First-principles data

* ZnO in F-43m: PBEsol on HSE06 bands + spin-orbit coupling electron mobility at 300 K (mean over directions) 310.7 cm²/(V s), electron mobility at 300 K (along the stress) 310.7 cm²/(V s), electron mobility at 300 K (across the stress, on average) 310.7 cm²/(V s); vs expt.: ZnO (P63mc): electron mobility 190 cm²/(V s) (9e+16 carriers per cm³, 298 K, Hall mobility, n-type, before plasma treatment, van der Pauw)
* rock-salt SrS, +1.2% (001) biaxial strain: PBEsol on HSE06 bands + spin-orbit coupling electron mobility at 300 K (mean over directions) 50.88 cm²/(V s), electron mobility at 300 K (in the strained plane, on average) 52.33 cm²/(V s), electron mobility at 300 K (normal to the strained plane) 47.98 cm²/(V s)
* ordered Mg0.5Zn0.5O in P-6m2, no. 187, [1-100] axis strained uniaxially by -2%: PBEsol on HSE06 bands + spin-orbit coupling electron mobility at 300 K (mean over directions) 207.1 cm²/(V s), electron mobility at 300 K (along the stress) 215.8 cm²/(V s), electron mobility at 300 K (across the stress, on average) 202.8 cm²/(V s)
* ScAlN2 in P-4m2, -1.6% biaxial strain in the (001) plane: PBEsol on HSE06 bands + spin-orbit coupling (remark: doubtful) electron mobility at 300 K (mean over directions) 253.0 cm²/(V s), electron mobility at 300 K (in the strained plane, on average) 270.4 cm²/(V s), electron mobility at 300 K (normal to the strained plane) 218.3 cm²/(V s), hole mobility at 300 K (mean over directions) 56.60 cm²/(V s), hole mobility at 300 K (in the strained plane, on average) 31.60 cm²/(V s), hole mobility at 300 K (normal to the strained plane) 106.6 cm²/(V s)
* w-BN, -1.2% (10-10) biaxial strain: PBEsol on HSE06 bands + spin-orbit coupling electron mobility at 300 K (mean over directions) 3251 cm²/(V s), electron mobility at 300 K (in the strained plane, on average) 3507 cm²/(V s), electron mobility at 300 K (normal to the strained plane) 2737 cm²/(V s), hole mobility at 300 K (mean over directions) 894.5 cm²/(V s), hole mobility at 300 K (in the strained plane, on average) 1076 cm²/(V s), hole mobility at 300 K (normal to the strained plane) 531.7 cm²/(V s); vs expt.: BN (cubic, F-43m): hole mobility 500 cm²/(V s) (300 K, p-type, acceptor concentration 5e18 cm-3); BN (zincblende, F-43m): electron mobility 200 cm²/(V s) (n-type, highest achieved, donor density 6e16 cm-3)
* KYS2 in R-3m, no. 166, at p = 2 GPa: PBEsol on HSE06 bands + spin-orbit coupling electron mobility at 300 K (mean over directions) 43.16 cm²/(V s), electron mobility at 300 K (in the basal plane) 47.26 cm²/(V s), electron mobility at 300 K (along c) 34.98 cm²/(V s)
* zinc-blende AlSb, shear strain of +5.4% between the [001] and [110] directions: PBEsol on HSE06 bands + spin-orbit coupling electron mobility at 300 K (mean over directions) 302.9 cm²/(V s), hole mobility at 300 K (mean over directions) 1127 cm²/(V s); vs expt.: unstrained AlSb (F-43m): electron mobility 200 cm²/(V s) (295 K, Hall mobility); unstrained AlSb (ZnS type, F-43m): hole mobility 420 cm²/(V s)
* CsAu in Pm-3m: PBEsol on HSE06 bands + spin-orbit coupling electron mobility at 300 K (mean over directions) 163.5 cm²/(V s), hole mobility at 300 K (mean over directions) 380.5 cm²/(V s)
* ordered Sc0.5In0.5N in R-3m, no. 166, shear strain of +1.8% between the [0001] and [1-100] directions: PBEsol on HSE06 bands + spin-orbit coupling electron mobility at 300 K (mean over directions) 124.8 cm²/(V s)
* cubic BAs in F-43m, no. 216, +2.4% (001) biaxial strain: PBEsol on HSE06 bands + spin-orbit coupling electron mobility at 300 K (mean over directions) 1925 cm²/(V s), electron mobility at 300 K (in the strained plane, on average) 2675 cm²/(V s), electron mobility at 300 K (normal to the strained plane) 426.0 cm²/(V s), hole mobility at 300 K (mean over directions) 9031 cm²/(V s), hole mobility at 300 K (in the strained plane, on average) 9346 cm²/(V s), hole mobility at 300 K (normal to the strained plane) 8401 cm²/(V s)
* rutile SnO2 in P42/mnm, no. 136, at p = 4 GPa: PBEsol on HSE06 bands + spin-orbit coupling electron mobility at 300 K (mean over directions) 315.1 cm²/(V s), electron mobility at 300 K (in the basal plane) 267.7 cm²/(V s), electron mobility at 300 K (along c) 410.0 cm²/(V s); vs expt.: SnO2 (P42/mnm): electron mobility 250 cm²/(V s) (n-type); SnO2 (P42/mnm) at ambient pressure: electron mobility 240 cm²/(V s) (single crystal, 295 K, Hall mobility, Hall effect); SnO2 (rutile, P42/mnm) at ambient pressure: electron mobility 250 cm²/(V s)
* antifluorite Mg2Si, -2.4% (001) biaxial strain: PBEsol on HSE06 bands + spin-orbit coupling electron mobility at 300 K (mean over directions) 643.5 cm²/(V s), electron mobility at 300 K (in the strained plane, on average) 583.0 cm²/(V s), electron mobility at 300 K (normal to the strained plane) 764.5 cm²/(V s), hole mobility at 300 K (mean over directions) 243.5 cm²/(V s), hole mobility at 300 K (in the strained plane, on average) 256.4 cm²/(V s), hole mobility at 300 K (normal to the strained plane) 217.8 cm²/(V s); vs expt.: unstrained Mg2Si (Fm-3m): electron mobility 405 cm²/(V s) (300 K); unstrained Mg2Si (antifluorite, Fm-3m): hole mobility 70 cm²/(V s) (298 K)
* NaInO2 in R-3m, no. 166: PBEsol on HSE06 bands + spin-orbit coupling electron mobility at 300 K (mean over directions) 187.2 cm²/(V s), electron mobility at 300 K (in the basal plane) 206.8 cm²/(V s), electron mobility at 300 K (along c) 148.2 cm²/(V s), electron mobility at 300 K (along the stress) 148.2 cm²/(V s), electron mobility at 300 K (across the stress, on average) 206.8 cm²/(V s)
* AlBP2 in P-4m2, no. 115, [100] axis strained uniaxially by -1%: PBEsol on HSE06 bands + spin-orbit coupling (remark: doubtful) electron mobility at 300 K (mean over directions) 246.4 cm²/(V s), electron mobility at 300 K (along the stress) 197.2 cm²/(V s), electron mobility at 300 K (across the stress, on average) 271.0 cm²/(V s), hole mobility at 300 K (mean over directions) 456.4 cm²/(V s), hole mobility at 300 K (along the stress) 935.4 cm²/(V s), hole mobility at 300 K (across the stress, on average) 216.9 cm²/(V s)
* LiC in Immm, no. 71, +0.8% (001) biaxial strain: PBEsol on HSE06 bands + spin-orbit coupling electron mobility at 300 K (mean over directions) 82.11 cm²/(V s), electron mobility at 300 K (in the strained plane, on average) 77.74 cm²/(V s), electron mobility at 300 K (normal to the strained plane) 90.86 cm²/(V s)
* antifluorite Na2Se in Fm-3m: PBEsol on HSE06 bands + spin-orbit coupling electron mobility at 300 K (mean over directions) 104.5 cm²/(V s), electron mobility at 300 K (in the strained plane, on average) 104.5 cm²/(V s), electron mobility at 300 K (normal to the strained plane) 104.5 cm²/(V s)